crystal & symmetry & case & experimental value & functional & mean atomic volume [Å3/atom] \\
\hline
SnIn2Ni4Ca & R-3m, No. 166 & - & - & PBEsol & 16.6 \\
Ba7PdB6O18 & R-3, No. 148 & - & - & r2SCAN & 14.7 \\
HfAg & P4/nmm & - & - & HSE06+D3 & 18.6 \\
CsIF2 & P63/mmc, No. 194 & - & - & r2SCAN & 33.0 \\
Pt3Ag2 & Cm & - & - & r2SCAN & 15.9 \\
CuIn2 & C2/c & - & - & r2SCAN & 19.5 \\
V6ON5 & P-62m, No. 189 & - & - & PBEsol & 8.4 \\
InSbSe & P21/m, No. 11 & - & - & r2SCAN+rVV10 & 33.4 \\
ScLaS2 & P4/mmm, No. 123 & - & - & rev-vdW-DF2 & 21.9 \\
CaYIr4 & P-6m2 & - & - & r2SCAN & 17.7 \\
TaHfN3 & R-3, No. 148 & - & - & r2SCAN & 12.0 \\
AgNaSiF6 & C2/m, No. 12 & - & - & r2SCAN & 13.6 \\
ScRhAgIn & F-43m & - & - & r2SCAN & 17.7 \\
SnZr2Y & Fm-3m, No. 225 & - & - & r2SCAN+rVV10 & 23.3 \\
ZrS (zirconium monosulfide) & P4/nmm, No. 129 & under biaxial strain of -3% in the (110) plane & unstrained ZrS (P4/nmm): volume 19.88 Å³/atom (diffraction) & vdW-DF3-opt2 & 16.8 \\
MoW2Ta & Pmma, No. 51 & - & - & r2SCAN & 16.3 \\